In-Cu-Au-Sn compound InCu3Au4Sn4 (space group C2/m)
functional: PET-OMat-S (machine-learned potential)
formation energy from the elements: -0.09 eV/atom

CrSn2F11 (space group Iba2)
functional: DFT-HSE06
calculated bandgap energy: 4.32 eV

Fe-Ga-Al compound FeGaAl (space group I4mm)
functional: DFT-r2SCAN
normalized volume derivative of the magnetic moment, (V/M)(dM/dV): 3.02
bulk modulus B: 122 GPa

LiNbO3-type LiTaO3, +0.8% biaxial strain in the (10-10) plane
functional: SCAN0
calculated bandgap energy: 6.35 eV
experimental value: unstrained LiTaO3 (R3c): band gap 4.64 eV (optical absorption edge)

cesium rubidium magnesium iodide (CsRbMgI4) (space group I4mm)
functional: DFT-PBEsol
atomic volume: 43.6 Å³ per atom

lithium rhodium zirconium oxide (LiRhZrO4) (space group Imma)
functional: r2SCAN + spin-orbit coupling
SOC-induced valence-band spin splitting: 0.00 meV
spin-splitting parameter α of the valence band: 0.00 eV Å
energy separation of the spin-split conduction bands: 0.00 meV
spin-splitting coefficient α for conduction electrons: 0.00 eV Å

BaCaMgSbP (space group Cmc21), Ni_Mg
functional: r2SCAN+rVV10 with HSE06 band edges
(+/0) level relative to the valence band maximum: 0.06 eV
(+/0) level's depth below the conduction band minimum: 1.24 eV
(0/-) level relative to the valence band maximum: 0.75 eV
(0/-) level's depth below the conduction band minimum: 0.55 eV

copper arsenide (Cu8As) (space group I4/mmm), (100) slab, 7.7 Å film
functional: DFT-PBEsol
calculated bandgap energy: 0.00 eV

ZnSc2O4 spinel
functional: DFT-r2SCAN
V_zz(Zn): 0.00 ×10²¹ V/m²
V_zz(Sc): -0.73 ×10²¹ V/m²
η of the EFG at Sc: 0.00
Sc NQCC (absolute value): 3.90 MHz
highest zero-field quadrupole resonance frequency of the Sc nuclei: 0.836 MHz
V_zz(O): 4.42 ×10²¹ V/m²

barium gold fluoride (BaAu2F8) (space group I-4)
functional: DFT-r2SCAN
remark: without LO-TO splitting
highest optical phonon frequency at Γ: 622 cm-1

lead cadmium selenide (Pb3CdSe4) (space group Amm2), at 1 GPa
functional: evGW0@PBEsol
remark: doubtful
k at 589 nm: 1.428

molybdenum platinum boride (Mo3PtB4) (space group Pmmm), +1.5% uniaxial strain along [100]
functional: PET-OMat-S (machine-learned potential)
atomic volume: 10.5 Å³ per atom